Computed values

Q: What does r2SCAN meta-GGA give for Rh3 Sc2 Zn1 in P-3m1, No. 164?
A: The net magnetization is 0.0 Bohr magnetons per atom.

Q: What does MS2 give for the (11-20) facet of Ge3 Si1 in R3m, No. 160 (film thickness: 6.0 Å, termination: H)?
A: The E_vac − E_CBM is 3.1 eV.

Task: estimate the r2SCAN meta-GGA result for Fe1 H7 Li1 Mg1 in Pmn21, No. 31.
Answer: calculated smallest direct gap 2.62 eV

Q: What does HSE06 hybrid DFT give for Al2 In1 P3 in P3m1, No. 156 (external pressure of 4 GPa)?
A: The calculated band gap Eg is 1.9 eV.

Q: What does GGA-PBE give for half-Heusler HfPtGe in F-43m, No. 216 (remark: doubtful)?
A: The total (electronic + ionic) dielectric constant is 21.

Task: estimate the PET-OMat-S (machine-learned potential) result for Ni1 Pd1 Si2 in P21, No. 4.
Answer: compression modulus 157 GPa

Task: estimate the r2SCAN, for the best-conducting or the mean polarisation result for C1 Rh6 Sc2 in Fm-3m, No. 225.
Answer: lowest plasmon excitation energy (polarization-averaged or polarized along the best-conducting direction) 9.95 eV

Q: What does r2SCAN meta-GGA give for LiYSiO4 in Fdd2?
A: The heat of formation is -3.2 eV atom⁻¹.

Q: What does r2SCAN meta-GGA give for Cu1 H2 Pd1 in P-4m2, No. 115?
A: The net magnetization is 0.0 Bohr magnetons per atom.

Q: What does GGA-PBEsol give for iridium(IV) oxide in P42/mnm, No. 136 (external pressure of 1.5 GPa)?
A: The mean atomic volume is 10 Å³ per atom.
Measurements on IrO2 (P42/mnm) at ambient pressure find a volume of 10.68 Å³/atom (diffraction).

Q: What does RPBE give for Li3Ga2 in R-3m (remark: doubtful: it includes the strain energy of another functional's geometry)?
A: The heat of formation is -0.3 eV atom⁻¹.

Q: What does PBE0@PBE give for rock-salt strontium monosulfide in Fm-3m, No. 225 (biaxial ε∥ = +3.6%, (001) plane)?
A: The calculated band gap Eg is 4.2 eV.
In experiments on unstrained SrS (face-centred cubic, Fm-3m), the band gap is 4.3 eV.